{"compound": "Al2Fe3Ti", "space_group": "#123", "method": "PBEsol+DMFT", "electronic specific-heat coefficient γ [mJ/(mol K²)]": 30.990}
{"compound": "VHfTe4", "space_group": "#164", "system": "m/n superlattice, m = 2, n = 2", "method": "PBEsol+DMFT", "electronic specific-heat coefficient γ [mJ/(mol K²)]": 36.144}
{"compound": "Au5NiSb", "space_group": "P4/mmm", "system": "on the lattice of Au5NiAs", "method": "PBEsol+DMFT", "electronic specific-heat coefficient γ [mJ/(mol K²)]": 13.986}
{"compound": "Mg3PdO8B2", "space_group": "#12", "method": "DFT (r2SCAN)", "entropy of lattice vibrations at 50 K [J/(mol K)]": 4, "entropy of lattice vibrations at 100 K [J/(mol K)]": 27, "entropy of lattice vibrations at 200 K [J/(mol K)]": 102, "entropy of lattice vibrations at 298 K [J/(mol K)]": 181, "entropy of lattice vibrations at 600 K [J/(mol K)]": 367, "entropy of lattice vibrations at 1000 K [J/(mol K)]": 528}
{"compound": "CuCrZrS4", "space_group": "Cm", "method": "DFT (r2SCAN)", "heat capacity Cv at 50 K [J/(mol K)]": 36.4, "heat capacity Cv at 100 K [J/(mol K)]": 87.5, "heat capacity Cv at 200 K [J/(mol K)]": 140.0, "heat capacity Cv at 298 K [J/(mol K)]": 157.5, "heat capacity Cv at 600 K [J/(mol K)]": 170.1, "heat capacity Cv at 1000 K [J/(mol K)]": 172.9}
{"compound": "KCaBe2(BO3)2F", "space_group": "P-31c", "method": "DFT (r2SCAN)", "entropy of lattice vibrations at 50 K [J/(mol K)]": 9, "entropy of lattice vibrations at 100 K [J/(mol K)]": 43, "entropy of lattice vibrations at 200 K [J/(mol K)]": 122, "entropy of lattice vibrations at 298 K [J/(mol K)]": 192, "entropy of lattice vibrations at 600 K [J/(mol K)]": 360, "entropy of lattice vibrations at 1000 K [J/(mol K)]": 508}
{"compound": "NH4AgCl3", "space_group": "P-4m2", "method": "DFT (r2SCAN)", "ΔE_hull [meV atom⁻¹]": 0.0, "cohesive energy (E_coh) [eV atom⁻¹]": 2.97, "total DOS at the Fermi energy [per eV per atom]": 0.13, "γ_bare [mJ/(mol K²)]": 2.88, "ρ [g/cm^3]": 2.96}
{"compound": "Pb2KF5", "space_group": "#14", "system": "element: F", "method": "PET-MAD, harmonic, at constant volume, on a structure that the potential relaxed and DFT didn't", "harmonic phonon heat capacity at 298 K calculated with a machine-learned potential [J/(mol K)]": 188.8}
{"compound": "Zn3Au6Sr2", "space_group": "#167", "method": "DFT (r2SCAN)", "ΔE_hull [meV atom⁻¹]": 0.0, "cohesive energy (E_coh) [eV atom⁻¹]": 3.19, "total DOS at the Fermi energy [per eV per atom]": 0.33, "γ_bare [mJ/(mol K²)]": 8.6, "ρ [g/cm^3]": 11.45, "E_form (SOC) [eV atom⁻¹]": -0.596}
{"compound": "NiCo3Ir", "space_group": "#44", "system": "-2% isotropic strain within the (010) plane", "method": "PBEsol+DMFT", "electronic specific-heat coefficient γ [mJ/(mol K²)]": 48.305}
{"compound": "V3CrFe2", "space_group": "Cmmm", "method": "DFT (r2SCAN)", "ΔE_hull [meV atom⁻¹]": 11, "cohesive energy (E_coh) [eV atom⁻¹]": 4.54, "total DOS at the Fermi energy [per eV per atom]": 0.70, "γ_bare [mJ/(mol K²)]": 9.96, "ρ [g/cm^3]": 6.86}
{"compound": "Ta2BS", "space_group": "#194", "method": "DFT (r2SCAN)", "ΔE_hull [meV atom⁻¹]": 20, "cohesive energy (E_coh) [eV atom⁻¹]": 7.21, "total DOS at the Fermi energy [per eV per atom]": 0.28, "γ_bare [mJ/(mol K²)]": 2.64, "ρ [g/cm^3]": 11.98, "E_form (SOC) [eV atom⁻¹]": -0.941}
{"compound": "pentatitanium trisilicide (Ti5Si3)", "space_group": "#140", "method": "DFT (r2SCAN)", "entropy of lattice vibrations at 50 K [J/(mol K)]": 5.6, "entropy of lattice vibrations at 100 K [J/(mol K)]": 35.2, "entropy of lattice vibrations at 200 K [J/(mol K)]": 114.4, "entropy of lattice vibrations at 298 K [J/(mol K)]": 178.4, "entropy of lattice vibrations at 600 K [J/(mol K)]": 308.0, "entropy of lattice vibrations at 1000 K [J/(mol K)]": 407.2, "experiment": "Ti5Si3 (P63/mcm): standard entropy 217.99 J/(mol K) (298 K)"}
{"compound": "Au2Pd5La5", "space_group": "#12", "method": "DFT (r2SCAN)", "ΔE_hull [meV atom⁻¹]": 47, "cohesive energy (E_coh) [eV atom⁻¹]": 4.76, "total DOS at the Fermi energy [per eV per atom]": 0.65, "γ_bare [mJ/(mol K²)]": 18.4, "ρ [g/cm^3]": 9.09, "E_form (SOC) [eV atom⁻¹]": -0.844}
{"compound": "Y8As4PS3", "space_group": "#166", "method": "DFT (r2SCAN)", "ΔE_hull [meV atom⁻¹]": 8, "cohesive energy (E_coh) [eV atom⁻¹]": 5.58, "total DOS at the Fermi energy [per eV per atom]": 0.28, "γ_bare [mJ/(mol K²)]": 10.7, "ρ [g/cm^3]": 5.11}
{"compound": "Y6SbAs2P3", "space_group": "#12", "method": "DFT (r2SCAN)", "ΔE_hull [meV atom⁻¹]": 28, "cohesive energy (E_coh) [eV atom⁻¹]": 5.34, "total DOS at the Fermi energy [per eV per atom]": 0.09, "γ_bare [mJ/(mol K²)]": 2.6, "ρ [g/cm^3]": 5.05, "E_form (SOC) [eV atom⁻¹]": -1.748}
{"compound": "ZnCo2Ge2", "space_group": "#59", "method": "DFT (r2SCAN)", "ΔE_hull [meV atom⁻¹]": 69, "cohesive energy (E_coh) [eV atom⁻¹]": 3.76, "total DOS at the Fermi energy [per eV per atom]": 0.49, "γ_bare [mJ/(mol K²)]": 5.70, "ρ [g/cm^3]": 8.18}
{"compound": "Pt4Ce2Si2P", "space_group": "#8", "method": "DFT (r2SCAN)", "ΔE_hull [meV atom⁻¹]": 2, "cohesive energy (E_coh) [eV atom⁻¹]": 6.06, "total DOS at the Fermi energy [per eV per atom]": 0.53, "γ_bare [mJ/(mol K²)]": 11.16, "ρ [g/cm^3]": 11.24}
{"compound": "La3RuPt2Sn3", "space_group": "P-62m", "method": "DFT (r2SCAN)", "ΔE_hull [meV atom⁻¹]": 0.0, "cohesive energy (E_coh) [eV atom⁻¹]": 5.37, "total DOS at the Fermi energy [per eV per atom]": 0.59, "γ_bare [mJ/(mol K²)]": 12.51, "ρ [g/cm^3]": 9.88, "E_form (SOC) [eV atom⁻¹]": -0.997}
{"compound": "Co3CrHf2", "space_group": "#166", "method": "DFT (r2SCAN)", "ΔE_hull [meV atom⁻¹]": 121, "cohesive energy (E_coh) [eV atom⁻¹]": 5.23, "total DOS at the Fermi energy [per eV per atom]": 0.84, "γ_bare [mJ/(mol K²)]": 11.82, "ρ [g/cm^3]": 11.44, "E_form (SOC) [eV atom⁻¹]": -0.171}
{"compound": "kotulskite (palladium monotelluride) (PdTe)", "space_group": "#194", "system": "strained +2.25% in shear between [1-100] and [0001]", "method": "PBEsol+DMFT", "electronic specific-heat coefficient γ [mJ/(mol K²)]": 2.448, "experiment": "PdTe (P63/mmc): Sommerfeld coefficient 6.3 mJ/(mol K²) (below 10 K, from the heat capacity, on a polycrystal)"}
{"compound": "WTa5", "space_group": "#12", "method": "DFT (r2SCAN)", "ΔE_hull [meV atom⁻¹]": 11, "cohesive energy (E_coh) [eV atom⁻¹]": 7.99, "total DOS at the Fermi energy [per eV per atom]": 1.03, "γ_bare [mJ/(mol K²)]": 14.58, "ρ [g/cm^3]": 17.07, "E_form (SOC) [eV atom⁻¹]": -0.033}
{"compound": "CuHo3GeS7", "space_group": "#173", "method": "DFT (r2SCAN)", "entropy of lattice vibrations at 50 K [J/(mol K)]": 42, "entropy of lattice vibrations at 100 K [J/(mol K)]": 124, "entropy of lattice vibrations at 200 K [J/(mol K)]": 268, "entropy of lattice vibrations at 298 K [J/(mol K)]": 371, "entropy of lattice vibrations at 600 K [J/(mol K)]": 569, "entropy of lattice vibrations at 1000 K [J/(mol K)]": 720}
{"compound": "beta-Ni5LaH7", "method": "DFT (r2SCAN)", "ΔE_hull [meV atom⁻¹]": 80, "cohesive energy (E_coh) [eV atom⁻¹]": 3.59, "total DOS at the Fermi energy [per eV per atom]": 0.31, "γ_bare [mJ/(mol K²)]": 9.5, "ρ [g/cm^3]": 6.88}
{"compound": "τ-Ni20Ti3B6", "method": "DFT (r2SCAN)", "heat capacity Cv at 50 K [J/(mol K)]": 75, "heat capacity Cv at 100 K [J/(mol K)]": 287, "heat capacity Cv at 200 K [J/(mol K)]": 519, "heat capacity Cv at 298 K [J/(mol K)]": 612, "heat capacity Cv at 600 K [J/(mol K)]": 690, "heat capacity Cv at 1000 K [J/(mol K)]": 710}
{"compound": "Ti3MoMn", "space_group": "Cmcm", "method": "DFT (r2SCAN)", "ΔE_hull [meV atom⁻¹]": 30, "cohesive energy (E_coh) [eV atom⁻¹]": 4.65, "total DOS at the Fermi energy [per eV per atom]": 1.08, "γ_bare [mJ/(mol K²)]": 12.75, "ρ [g/cm^3]": 6.18}
{"compound": "Ba3MnSb2O9", "space_group": "C2/c", "method": "r2SCAN+U", "heat capacity Cv at 50 K [J/(mol K)]": 78, "heat capacity Cv at 100 K [J/(mol K)]": 162, "heat capacity Cv at 200 K [J/(mol K)]": 258, "heat capacity Cv at 298 K [J/(mol K)]": 306, "heat capacity Cv at 600 K [J/(mol K)]": 352, "heat capacity Cv at 1000 K [J/(mol K)]": 366}
{"compound": "CuPt4CoW2", "space_group": "#123", "method": "PBEsol+DMFT", "electronic specific-heat coefficient γ [mJ/(mol K²)]": 35.232}
{"compound": "Ga4Pd3Sr2Ge", "space_group": "#115", "method": "DFT (r2SCAN)", "ΔE_hull [meV atom⁻¹]": 53, "cohesive energy (E_coh) [eV atom⁻¹]": 3.78, "total DOS at the Fermi energy [per eV per atom]": 0.48, "γ_bare [mJ/(mol K²)]": 11.4, "ρ [g/cm^3]": 6.97}
{"compound": "Bi2Ni4Zr2HfSb2", "space_group": "#121", "method": "DFT (r2SCAN)", "heat capacity Cv at 50 K [J/(mol K)]": 79, "heat capacity Cv at 100 K [J/(mol K)]": 179, "heat capacity Cv at 200 K [J/(mol K)]": 244, "heat capacity Cv at 298 K [J/(mol K)]": 260, "heat capacity Cv at 600 K [J/(mol K)]": 271, "heat capacity Cv at 1000 K [J/(mol K)]": 273}
{"compound": "Nb2ZrC2", "space_group": "#71", "method": "PBEsol+DMFT", "electronic specific-heat coefficient γ [mJ/(mol K²)]": 3.805}
{"compound": "Mg2Pd5Au5", "space_group": "C2/m", "method": "DFT (r2SCAN)", "ΔE_hull [meV atom⁻¹]": 12, "cohesive energy (E_coh) [eV atom⁻¹]": 3.82, "total DOS at the Fermi energy [per eV per atom]": 0.29, "γ_bare [mJ/(mol K²)]": 8.3, "ρ [g/cm^3]": 13.44, "E_form (SOC) [eV atom⁻¹]": -0.404}